Compound; Space group; System; Method; Result; experiment
T2-MgAl2C2; P-3m1; -2% uniaxial strain along [11-20]; DFT (PBEsol); "lattice constant a 3.379 Å; lattice constant c 5.788 Å; density 3.011 g/cm³; mean distance to the nearest neighbour 2.082 Å; shortest distance from Al to its first shell of neighbours 1.990 Å; longest distance from Al to its first shell of neighbours 2.207 Å"; unstrained MgAl2C2 (P-3m1): a = 3.368 Å
B2 GaRu; -; -; DFT (PBEsol); "lattice constant a 2.989 Å; density 10.62 g/cm³; mean distance to the nearest neighbour 2.589 Å; shortest distance from Ga to its first shell of neighbours 2.589 Å; longest distance from Ga to its first shell of neighbours 2.589 Å"; a = 3.01 Å (CsCl type)
Mo2Ta; P-3m1; -; DFT (PBEsol); "lattice constant a 4.466 Å; lattice constant c 2.777 Å; density 12.91 g/cm³; mean distance to the nearest neighbour 2.732 Å"; -
chalcopyrite InCuSe2; I-42d; -; DFT (PBEsol); "lattice constant a 5.767 Å; lattice constant c 11.61 Å; density 5.786 g/cm³; mean distance to the nearest neighbour 2.452 Å"; a = 5.785, c = 11.57 Å (chalcopyrite, 298 K), density = 5.65 g/cm³ (298 K)
Al3Ga2P2As3; Cm; +2.4% (001) biaxial strain; DFT (PBE); "lattice constant a 21.23 Å; lattice constant b 4.089 Å; lattice constant c 5.524 Å; density 3.649 g/cm³; mean distance to the nearest neighbour 2.440 Å; shortest distance from P to its first shell of neighbours 2.411 Å"; -
zincblende CdSe; -; 4.5 GPa; DFT (PBEsol); "lattice constant a 5.945 Å; density 6.050 g/cm³; mean distance to the nearest neighbour 2.574 Å; shortest distance from Se to its first shell of neighbours 2.574 Å; longest distance from Se to its first shell of neighbours 2.574 Å; change in volume -6.976 %"; CdSe (zinc blende, F-43m) at ambient pressure: a = 6.078 Å (parallel to surface, X-ray diffraction), density = 5.66 g/cm³
CaZn2Sb2; P-3m1; -0.5% biaxial strain in the (0001) plane; r2SCAN meta-GGA; "lattice constant a 4.419 Å; lattice constant c 7.486 Å; density 5.436 g/cm³; mean distance to the nearest neighbour 2.785 Å; shortest distance from Zn to its first shell of neighbours 2.681 Å; longest distance from Zn to its first shell of neighbours 2.786 Å"; unstrained CaZn2Sb2 (trigonal CaAl2Si2 type, P-3m1): a = 4.434, c = 7.449 Å (173 K, single crystal x-ray diffraction)
antifluorite K2S; -; 3 GPa; DFT (PBEsol); "lattice constant a 7.041 Å; density 2.098 g/cm³; mean distance to the nearest neighbour 3.049 Å; shortest distance from K to its first shell of neighbours 3.049 Å; longest distance from K to its first shell of neighbours 3.049 Å; change in volume -10.68 %"; "K2S (Fm-3m) at ambient pressure: density = 1805 kg/m³ (287 K); K2S (anti-fluorite, Fm-3m) at ambient pressure: a = 7.406 Å (298 K)"
hexagonal La2O2S; P-3m1; -; DFT (PBEsol); "lattice constant a 4.016 Å; lattice constant c 6.872 Å; density 5.916 g/cm³; mean distance to the nearest neighbour 2.520 Å; shortest distance from La to its first shell of neighbours 2.397 Å; longest distance from La to its first shell of neighbours 2.403 Å"; a = 4.052 Å (powder XRD), density = 5730 kg/m³
brookite TiO2; Pbca; -; DFT (PBE); "lattice constant a 5.173 Å; lattice constant b 9.261 Å; lattice constant c 5.506 Å; density 4.022 g/cm³; mean distance to the nearest neighbour 1.885 Å; shortest distance between two atoms 1.862 Å"; a = 5.138 Å (single crystal, 298 K, single-crystal X-ray diffraction, on the paper's own axes), density = 4.1 g/cm³ (brookite)
maldonite (BiAu2); -; -; DFT (PBEsol); "lattice constant a 7.942 Å; density 15.99 g/cm³; mean distance to the nearest neighbour 2.970 Å; shortest distance from Au to its first shell of neighbours 2.808 Å; longest distance from Au to its first shell of neighbours 2.808 Å"; a = 7.96 Å (C15 (Cu2Mg type), diffraction), density = 15.891 g/cm³ (maldonite, Cu2Mg type, 298 K, X-ray density)
Cu; Fm-3m; 16 GPa; DFT (PBEsol); "lattice constant a 3.471 Å; density 10.09 g/cm³; mean distance to the nearest neighbour 2.454 Å; shortest distance from Cu to its first shell of neighbours 2.454 Å; longest distance from Cu to its first shell of neighbours 2.454 Å; change in volume -7.519 %"; "Cu (Fm-3m) at ambient pressure: density = 8900 kg/m³, or 8.9 g/cm³ (300 K); Cu (fcc, Fm-3m) at ambient pressure: a = 3.608 Å (polycrystal, electrodeposited, 99.8% pure)"
Ca2ScRuO6; R-3; -; DFT (PBE); "lattice constant a 5.613 Å; lattice constant c 13.50 Å; density 4.357 g/cm³; mean distance to the nearest neighbour 2.051 Å; mean distance from Ca to its 12 nearest neighbours 2.809 Å"; -
MoNbN2; Imm2; S replacing N (S_N) (next to 4 Mo and 2 Nb), doped with 12.5% sulfur; DFT (PBEsol); "lattice constant a 2.951 Å; lattice constant b 11.58 Å; lattice constant c 5.057 Å; mean distance from the doped site to its 6 nearest neighbours 2.381 Å; change in volume per atom 5.995 %"; -
zincblende GaSb; -; -; DFT (PBEsol); "lattice constant a 6.115 Å; density 5.562 g/cm³; mean distance to the nearest neighbour 2.648 Å; mean distance from Sb to its 4 nearest neighbours 2.648 Å"; a = 6.095 Å (zincblende), density = 5.613 g/cm³ (300 K)
Dy2FeGe3; P63/mmc; -; DFT (PBE); "lattice constant a 8.364 Å; lattice constant c 7.804 Å"; -
Al6ZnSiN8; Pm; -; DFT (PBE); "lattice constant a 5.024 Å; lattice constant b 6.296 Å; lattice constant c 5.385 Å"; -
B2 ZnAu; Pm-3m; -; DFT (PBEsol); "lattice constant a 3.129 Å; density 14.23 g/cm³; mean distance to the nearest neighbour 2.709 Å; shortest distance from Au to its first shell of neighbours 2.709 Å; longest distance from Au to its first shell of neighbours 2.709 Å"; a = 3.146 Å (B2 (CsCl type))
ZnHg2MgS4; Pmm2; As replacing S (As_S) (next to 4 Hg), doped with 25% arsenic; DFT (PBEsol); "lattice constant a 3.926 Å; lattice constant b 3.932 Å; lattice constant c 12.16 Å; mean distance from the doped site to its 4 nearest neighbours 2.615 Å; change in volume per atom 1.736 %"; -
diamond-cubic Ge; Fd-3m; at 4 GPa; DFT (PBEsol); "lattice constant a 5.573 Å; density 5.573 g/cm³; mean distance to the nearest neighbour 2.413 Å; shortest distance from Ge to its first shell of neighbours 2.413 Å; longest distance from Ge to its first shell of neighbours 2.413 Å; change in volume -5.094 %"; "Ge (diamond, Fd-3m) at ambient pressure: a = 5.658 Å (table headed low temperature); Ge (α, Fd-3m) at ambient pressure: density = 5.32 g/cm³"
Hf6C5N; C2/m; Zr substituting for Hf (next to 5 C and 1 N), 16.7% Zr; DFT (PBEsol); "lattice constant a 16.91 Å; lattice constant b 3.256 Å; lattice constant c 5.638 Å; mean distance from the doped site to its 6 nearest neighbours 2.313 Å; change in volume per atom 0.635 %"; -
wurtzite InN; -; +2.4% strain applied along the [11-20] axis; DFT (PBEsol); "lattice constant a 3.527 Å; lattice constant c 5.670 Å; density 6.892 g/cm³; mean distance to the nearest neighbour 2.157 Å; shortest distance from In to its first shell of neighbours 2.157 Å; longest distance from In to its first shell of neighbours 2.165 Å"; "InN (hexagonal, P63mc): a = 3.548 Å (unstrained); unstrained InN (wurtzite, P63mc): density = 6810 kg/m³ (300 K)"
AlLaGe; I4_1md; -; DFT (PBEsol); "lattice constant a 4.308 Å; lattice constant c 14.74 Å; density 5.790 g/cm³; mean distance to the nearest neighbour 2.726 Å"; a = 4.336, c = 14.828 Å (diffraction)
InSbSeTe2; -; 2D sheet; DFT (PBE); "lattice constant a 4.197 Å; lattice constant b 7.355 Å; mean distance to the nearest neighbour 2.882 Å; height between the outermost atoms 6.933 Å"; -